DFT results

According to r2SCAN, Ba3 O9 Ru2 (space group R-3c) has a heat capacity C_v at 50 K of 74 J/(mol K), a heat capacity C_v at 100 K of 151 J/(mol K), a heat capacity C_v at 200 K of 242 J/(mol K), a heat capacity C_v at 298 K of 287 J/(mol K), a heat capacity C_v at 600 K of 330 J/(mol K) and a heat capacity C_v at 1000 K of 342 J/(mol K).
According to PBEsol+DMFT, Ag3 Ti1 (space group P63/mmc) has a Sommerfeld parameter γ of 19.732 mJ/(mol K²).
At the r2SCAN level, Nb2WZn (space group P4/mmm) shows a distance to the convex hull of 85 meV per atom, a cohesive energy E_c of 5.62 eV atom⁻¹, a DOS at the Fermi level of 0.33 per eV per atom, an unrenormalised electronic heat capacity coefficient of 3.12 mJ/(mol K²), a volumetric mass density of 10.96 g/cm^3 and a spin-orbit-corrected formation energy per atom of -0.030 eV atom⁻¹.
At the PBEsol+DMFT level, Ni1 Se1 Te1 (space group P3m1) (with the lattice vectors of PdTeSe) shows a Sommerfeld parameter γ of 3.948 mJ/(mol K²).
According to PBEsol+DMFT, Ni3N (space group P6322) (+2% biaxial strain in the (10-10) plane) has a Sommerfeld parameter γ of 8.776 mJ/(mol K²).
At the r2SCAN level, Cr1 Cu1 Hf1 S4 (space group Imma) shows a heat capacity C_v at 50 K of 35.7 J/(mol K), a heat capacity C_v at 100 K of 85.4 J/(mol K), a heat capacity C_v at 200 K of 139.3 J/(mol K), a heat capacity C_v at 298 K of 156.8 J/(mol K), a heat capacity C_v at 600 K of 170.1 J/(mol K) and a heat capacity C_v at 1000 K of 172.9 J/(mol K).
At the PBEsol+DMFT level, δ-molybdenum monocarbide (MoC) shows a Sommerfeld parameter γ of 3.048 mJ/(mol K²). As measured, MoC (phase not stated) has a Sommerfeld coefficient of 4.4 mJ/(mol K²) (nearly stoichiometric, composition closest to 1:1).
According to r2SCAN, Ir4 P3 Ti1 Y2 (space group P-4m2) has a distance to the convex hull of 95 meV per atom, a cohesive energy E_c of 6.29 eV atom⁻¹, a DOS at the Fermi level of 0.59 per eV per atom, an unrenormalised electronic heat capacity coefficient of 13.9 mJ/(mol K²), a volumetric mass density of 10.98 g/cm^3 and a spin-orbit-corrected formation energy per atom of -1.115 eV atom⁻¹.
At the PBEsol+DMFT at 600 K with a fixed double counting level, Mo1 V1 Zr1 (space group Imma) shows a magnetic-ion share of the DMFT DOS at the gap edge where that share is smaller (0 if gapless or if a wide band sets the gap) of 0.00 % and an electronic heat capacity coefficient by DMFT of 10.5 mJ/(mol K²).
At the r2SCAN level, ZrTaSi2As2 (space group P4mm) shows a distance to the convex hull of 31 meV per atom, a cohesive energy E_c of 5.47 eV atom⁻¹, a DOS at the Fermi level of 0.25 per eV per atom, an unrenormalised electronic heat capacity coefficient of 3.48 mJ/(mol K²), a volumetric mass density of 7.76 g/cm^3 and a spin-orbit-corrected formation energy per atom of -0.685 eV atom⁻¹.
At the r2SCAN, harmonic level, CaRh4Ge2 (space group P42/mnm) shows a vibrational entropy S_vib at 298 K (r2SCAN) of 224.7 J/(mol K), a r2SCAN maximum zone-center phonon frequency without the nonanalytic correction of 264 cm-1, a phonon ω_min (r2SCAN, negative if imaginary, else 0) of 0 cm-1, a minimum optical phonon frequency at q = 0 (r2SCAN, imaginary given as negative) of 99 cm-1, a ⟨ω_ph⟩ (r2SCAN) of 171 cm-1 and a DFT-r2SCAN zero point energy of 31.8 meV per atom.
At the PBEsol+DMFT level, Ir3 La2 Ru1 (space group P63/mmc) shows a Sommerfeld parameter γ of 11.934 mJ/(mol K²).
According to PBEsol+DMFT, Hf5 Ni1 (space group P4/mmm) (with the lattice vectors of Hf5Pd) has a Sommerfeld parameter γ of 16.020 mJ/(mol K²).
At the r2SCAN+U+rVV10 level, monoclinic chromic chloride (CrCl3) shows a heat capacity C_v at 50 K of 19.6 J/(mol K), a heat capacity C_v at 100 K of 49.6 J/(mol K), a heat capacity C_v at 200 K of 80.0 J/(mol K), a heat capacity C_v at 298 K of 89.6 J/(mol K), a heat capacity C_v at 600 K of 97.2 J/(mol K) and a heat capacity C_v at 1000 K of 98.8 J/(mol K). Experimentally, it has a heat capacity of 91.8 J/(mol K) (298.15 K, evaluated compilation).
According to r2SCAN, ordered SrMg0.75Zn0.25 (space group P4/mmm) has a distance to the convex hull of 42 meV per atom, a cohesive energy E_c of 1.79 eV atom⁻¹, a DOS at the Fermi level of 0.81 per eV per atom, an unrenormalised electronic heat capacity coefficient of 3.80 mJ/(mol K²) and a volumetric mass density of 2.91 g/cm^3.
According to r2SCAN, Al1 Na1 P3 Sr2 (space group C2/m) has a S_vib(50 K) of 21.7 J/(mol K), a S_vib(100 K) of 72.1 J/(mol K), a S_vib(200 K) of 158.2 J/(mol K), a S_vib(298 K) of 219.1 J/(mol K), a S_vib(600 K) of 335.3 J/(mol K) and a S_vib(1000 K) of 423.5 J/(mol K).
At the r2SCAN level, Ba1 Ga1 Pt1 (space group P213) shows a distance to the convex hull of 0.0 meV per atom, a cohesive energy E_c of 4.44 eV atom⁻¹, a DOS at the Fermi level of 0.62 per eV per atom, an unrenormalised electronic heat capacity coefficient of 4.38 mJ/(mol K²), a volumetric mass density of 8.23 g/cm^3 and a spin-orbit-corrected formation energy per atom of -0.897 eV atom⁻¹.
At the PBEsol+DMFT level, N1 Pt1 Sc1 Ti2 (space group I4/mcm) shows a Sommerfeld parameter γ of 5.170 mJ/(mol K²).
According to r2SCAN, IrPt2Ga8 (space group C2/m) has a distance to the convex hull of 91 meV per atom, a cohesive energy E_c of 4.15 eV atom⁻¹, a DOS at the Fermi level of 0.25 per eV per atom, an unrenormalised electronic heat capacity coefficient of 6.5 mJ/(mol K²), a volumetric mass density of 10.54 g/cm^3 and a spin-orbit-corrected formation energy per atom of -0.392 eV atom⁻¹.
At the r2SCAN level, Hf1 Pd4 Ti1 Zn2 (space group P4/mmm) shows a distance to the convex hull of 29 meV per atom, a cohesive energy E_c of 4.44 eV atom⁻¹, a DOS at the Fermi level of 0.59 per eV per atom, an unrenormalised electronic heat capacity coefficient of 11.12 mJ/(mol K²), a volumetric mass density of 10.58 g/cm^3 and a spin-orbit-corrected formation energy per atom of -0.639 eV atom⁻¹.
At the r2SCAN level, NbIrZn (space group P-62m) shows a distance to the convex hull of 0.0 meV per atom, a cohesive energy E_c of 5.48 eV atom⁻¹, a DOS at the Fermi level of 0.75 per eV per atom, an unrenormalised electronic heat capacity coefficient of 5.31 mJ/(mol K²), a volumetric mass density of 12.74 g/cm^3 and a spin-orbit-corrected formation energy per atom of -0.474 eV atom⁻¹.
At the PBEsol level, CrB-type zirconium monosilicide (ZrSi) shows a frequency of the lowest Γ-point optical mode (negative values denote imaginary frequencies) of 162.5 cm-1, an orientation-averaged linear thermal expansion coefficient α_L(300 K) of 7.129 10⁻⁶/K, an average Grüneisen parameter at 300 K of 1.532, a Cp (300 K) of 44.42 J/(mol K) and an entropy S at T = 298.15 K of 47.42 J/(mol K). In experiments on ZrSi (phase not stated), the linear thermal expansion coefficient is 8.3 10⁻⁶/K.
At the r2SCAN+U level, Ba1 Mn2 O3 (space group Immm) shows a S_vib(50 K) of 12.6 J/(mol K), a S_vib(100 K) of 44.4 J/(mol K), a S_vib(200 K) of 107.4 J/(mol K), a S_vib(298 K) of 156.0 J/(mol K), a S_vib(600 K) of 252.6 J/(mol K) and a S_vib(1000 K) of 327.6 J/(mol K).
According to r2SCAN, Ag4 F1 O1 (space group P2/m) has a distance to the convex hull of 61 meV per atom, a cohesive energy E_c of 2.97 eV atom⁻¹, a DOS at the Fermi level of 0.21 per eV per atom, an unrenormalised electronic heat capacity coefficient of 3.00 mJ/(mol K²) and a volumetric mass density of 8.90 g/cm^3.
At the r2SCAN level, Pd4 Sn1 Ti1 (space group C2/m) shows a distance to the convex hull of 39 meV per atom, a cohesive energy E_c of 4.63 eV atom⁻¹, a DOS at the Fermi level of 0.53 per eV per atom, an unrenormalised electronic heat capacity coefficient of 7.50 mJ/(mol K²), a volumetric mass density of 10.37 g/cm^3 and a spin-orbit-corrected formation energy per atom of -0.571 eV atom⁻¹.
According to r2SCAN, YPt3P (space group P4mm) has a distance to the convex hull of 0.0 meV per atom, a cohesive energy E_c of 6.02 eV atom⁻¹, a DOS at the Fermi level of 0.40 per eV per atom, an unrenormalised electronic heat capacity coefficient of 4.65 mJ/(mol K²), a volumetric mass density of 13.5 g/cm^3 and a spin-orbit-corrected formation energy per atom of -1.085 eV atom⁻¹.
According to r2SCAN, harmonic, anti-CdI2-type dititanium monoxide (Ti2O) has a first phonon band gap edge ratio from r2SCAN (upper/lower, 1 when there is no gap) of 1.08, a DFT-r2SCAN zero point energy of 57.9 meV per atom and a vibrational entropy S_vib at 298 K (r2SCAN) of 56.4 J/(mol K).
According to r2SCAN, Al5 Rh6 Zn1 (space group Cmmm) has a distance to the convex hull of 0.0 meV per atom, a cohesive energy E_c of 5.43 eV atom⁻¹, a DOS at the Fermi level of 0.14 per eV per atom, an unrenormalised electronic heat capacity coefficient of 4.0 mJ/(mol K²) and a volumetric mass density of 8.58 g/cm^3.
According to harmonic phonons (r2SCAN+U, with PBEsol+U's Born charges), MgFeO(BO3) (space group Pnma) has a high-to-low edge ratio of the lowest vibrational band gap in r2SCAN with a Hubbard U correction (1 if no gap exists) of 1.02, a phonon zero-point energy E_ZP from r2SCAN with a Hubbard U correction of 91.6 meV per atom, a vibrational entropy at 298 K (r2SCAN+U) of 99.4 J/(mol K) and a harmonic lattice specific heat at T = 298 K at the r²SCAN+U level of 115.5 J/(mol K).
According to PET-OMAD-S (machine-learned potential), marcasite iron ditelluride (FeTe2) (pressure: 3 GPa) has a frequency of the lowest Γ-point optical mode (negative values denote imaginary frequencies) of 105.1 cm-1, an orientation-averaged linear thermal expansion coefficient α_L(300 K) of 8.668 10⁻⁶/K, an average Grüneisen parameter at 300 K of 1.569, a Cp (300 K) of 70.68 J/(mol K) and an entropy S at T = 298.15 K of 94.35 J/(mol K). In experiments on FeTe2 (Pnnm) at ambient pressure, the heat capacity is 73.65 J/(mol K) (298.15 K, calorimetry). In experiments on FeTe2 (ε, Pnnm) at ambient pressure, the standard entropy is 23.94 cal/(mol K) (298 K).
According to r2SCAN, Ba2 C3 F1 La1 O9 (space group P21/m) has a S_vib(50 K) of 30 J/(mol K), a S_vib(100 K) of 107 J/(mol K), a S_vib(200 K) of 242 J/(mol K), a S_vib(298 K) of 341 J/(mol K), a S_vib(600 K) of 552 J/(mol K) and a S_vib(1000 K) of 734 J/(mol K).
At the r2SCAN+rVV10 level, Sr2LaSb2 (space group P-3m1) shows a distance to the convex hull of 161 meV per atom, a cohesive energy E_c of 3.87 eV atom⁻¹, a DOS at the Fermi level of 0.44 per eV per atom, an unrenormalised electronic heat capacity coefficient of 5.25 mJ/(mol K²), a volumetric mass density of 4.96 g/cm^3 and a spin-orbit-corrected formation energy per atom of -1.126 eV atom⁻¹.